| crystal | space group | system | theory | remark | result | experiment |
|---|---|---|---|---|---|---|
| Y₂AlSi₃ | Imm2 | - | isotropic Eliashberg theory in r2SCAN | - | T_c (iso. Eliashberg, r2SCAN) 1.7 K | - |
| CaGaGeH | P3m1 | - | HSE06+D3(BJ) | - | calculated E_g^dir 1.597 eV | - |
| TaAl₃ | P4/mmm | - | DFT (PBEsol) | - | heat of formation -0.1 eV/atom | TaAl3 (I4/mmm): formation enthalpy = -26.1 kcal/mol (298 K) |
| CsCl-type CuSc | - | - | r2SCAN meta-GGA | - | dimensionless electron–phonon coupling λ_el-ph 0.461; electronic mean free path ℓ at 300 K 4.434 nm | - |
| UZrN₂ | R3̄m | - | HSE06 hybrid DFT | - | calculated band-gap energy 0.0 eV | - |
| TiIrGa | Pnma | - | r2SCAN meta-GGA | - | mass per unit volume 11.26 g/cm³; ΔE vs. competing phases 102 meV atom⁻¹; atomization energy per atom 5.65 eV/atom; D(E_F) 0.20 per eV per atom | - |
| ordered Zr₀.₅Ti₀.₅O₂ | C2/m | (100)-oriented surface, d_slab = 18.2 Å | DFT (PBEsol) | - | surface ionization energy 7.1 eV | - |
| NaBF₄ | I4̄ | - | r2SCAN meta-GGA | - | volume per atom 12 Å3/atom | NaBF4 (Cmcm): volume = 12.11 Å³/atom (diffraction) |
| B1 CaS | - | (111) plane strained biaxially by +0.8% | GW (G0W0@LDA) | - | calculated band-gap energy 4.1 eV | unstrained CaS (NaCl structure, Fm-3m): band gap = 4.43 eV (2 K, indirect, X-Gamma) |
| LiIO₂F₂ | P2₁ | - | HSE06 hybrid DFT | - | calculated smallest direct band-gap energy E_g,dir 6.05 eV | - |
| RbGdF₄ | P4/mmm | - | r2SCAN meta-GGA | - | rubidium p-band centre (occupied states only) -7.11 eV; energy of the F p band bottom relative to the Rb p band top 3.88 eV | - |
| CuTaW₂ | P4mm | - | EAM (force field) | doubtful: it relaxed to a cell whose proportions differ from the given one's by over 8% | lowest zone-center optical phonon frequency (negative if imaginary) 114.4 cm⁻¹ | - |
| As₃O₄F | P1 | - | HSE06 hybrid DFT | - | calculated band-gap energy 4.7 eV | - |
| Cs₂HfTe₃ | Cmcm | - | r2SCAN+rVV10 | - | heat of formation -1.1 eV/atom | - |
| wurtzite BeSe | - | - | PBE+D3(BJ) | - | effective mass of electrons 0.39 mₑ | - |
| LaBiOS₂ | P4/nmm | - | HSE06+D3 | - | magnetization M 0.0 μ_B/atom | - |